DFT results

Formula	Space group	Case	Theory	Remark	Result	experimental value
rock-salt MgSe	-	-	HSE06@PBE	-	calculated minimum direct band gap 3.603 eV	MgSe (zinc blende, F-43m): band gap = 4.05 eV (300 K)
CaPdAs	Pnma, #62	-	r2SCAN	-	mass density 6.23 g cm⁻³; ΔE vs. competing phases 13 meV atom⁻¹; atomisation energy per atom 4.06 eV atom⁻¹; DOS(E$_{F}$) 0.47 per eV per atom	-
Bi2OS2	P4/nmm	-	HSE06	-	calculated bandgap energy 1.28 eV	optical gap = 0.99 eV (from a Tauc plot that assumes a direct transition, at an unstated temperature, by diffuse reflectance, on a powder)
CdCl$_{2}$	R-3m, #166	+1.6% [11-20] uniaxial strain	PBE+D4	-	lowest optical-branch frequency at the BZ center (negative for an imaginary mode) 124.8 cm-1	-
O3-type NaCrO$_{2}$	-	neutral vacancy on the Cr sublattice, 28 atoms/cell	r2SCAN	not the ground state	total spin moment per cell 15 μ_B; highest spin moment of any atom 2.557 μ_B	-
SrCP$_{2}$	R-3m, #166	-	PBEsol	-	lowest optical-branch frequency at the BZ center (negative for an imaginary mode) 98.28 cm-1	-
Li2B4O7	I41cd	-	r2SCAN	-	calculated smallest direct band-gap energy E$_{g}$,dir 6.65 eV	optical gap = 7.3 eV (absorption edge)
In$_{3}$P$_{2}$As	P3m1, #156	-	r2SCAN	-	volume 26.5 Å^3/atom	-
IrTe$_{2}$I	Pca2$_{1}$, #29	start: r²SCAN	GW (G0W0 from r2SCAN)	-	calculated bandgap energy 1.43 eV	-
LiMgPdAu	F-43m	-	optB86b-vdW	-	lowest optical-branch frequency at the BZ center (negative for an imaginary mode) 128.9 cm-1	-
P$_{4}$S$_{3}$Br$_{2}$	Cm, #8	-	r2SCAN+D4	-	mass density 2.25 g cm⁻³; ΔE vs. competing phases 46 meV atom⁻¹	-
CeNiSn	Pnma, #62	-	r2SCAN	the magnetic order is undecided	largest local moment 0.87 μ_B; net magnetization 0.00 T; unsigned degree of spin polarisation at E$_{F}$ 0.0 %; lowest energy among non-FM spin configurations, referenced to FM -1 meV per magnetic atom	-
SnSiO$_{4}$	I4$_{1}$/a, #88	-	PET-OMAD-S (machine-learned potential)	-	modulus of rigidity (Hill average) 70.37 GPa; E$_{Hill}$ 188.8 GPa; elastic stiffness c11 394.6 GPa; elastic stiffness c12 182.6 GPa; elastic stiffness c13 136.9 GPa; elastic stiffness c33 207.5 GPa	-
zinc-blende AlSb	-	-	HSE06@PBE	-	calculated minimum direct band gap 2.253 eV	smallest direct gap = 2.3 eV (zincblende, 295 K, critical point E0, electroreflectance)
NaO$_{4}$I	I4$_{1}$/a, #88	+1.2% [110] uniaxial strain	LDA	-	lowest optical-branch frequency at the BZ center (negative for an imaginary mode) 94.04 cm-1	-
KCu$_{2}$NbSe$_{4}$	Ama2, #40	-	r2SCAN+rVV10	without LO-TO splitting	highest-frequency Γ mode without LO–TO splitting 333 cm-1	-
scotlandite (PbSO$_{3}$)	-	-	r2SCANh	-	calculated smallest direct band-gap energy E$_{g}$,dir 4.43 eV; calculated E$_{g}$ (with SOC) 3.83 eV; mass density 6.51 g cm⁻³; ΔE vs. competing phases 112 meV atom⁻¹	density = 6.37 g/cm³ (scotlandite, measured specific gravity)
rhombohedral GeTe	-	under biaxial strain of -0.8% in the (0001) plane	PBE	-	hole effective mass m$_{h}$* harmonically averaged over directions 0.220 m_0	GeTe (R3m): hole mass = 0.3 m_e (2e+20 carriers per cm³, density-of-states)
CuPdF6	C2	-	HSE06	-	calculated bandgap energy 2.53 eV	-
Li2ZnGe	F-43m	-	PET-OMat-S (machine-learned potential)	-	heat of formation -0.34 eV atom⁻¹	-
Na$_{2}$O	Fm-3m, #225	carriers: electrons	PBEsol, with the gap widened to HSE06's	-	electronic part of the relative permittivity after widening the bandgap to that of HSE06 2.8; static dielectric constant with the band gap corrected to the HSE06 value 6.4	-
HgAu$_{2}$S$_{2}$	C2/c, #15	-	HSE06	-	calculated bandgap energy 2.74 eV	-
PbFe$_{4}$S$_{7}$	P1, #1	-	r2SCAN	-	mass density 3.91 g cm⁻³; ΔE vs. competing phases 64 meV atom⁻¹; atomisation energy per atom 4.01 eV atom⁻¹	-
LiAgB$_{2}$S$_{5}$	C222$_{1}$, #20	-	r2SCAN	-	mass density 2.67 g cm⁻³; ΔE vs. competing phases 12 meV atom⁻¹; atomisation energy per atom 4.09 eV atom⁻¹	-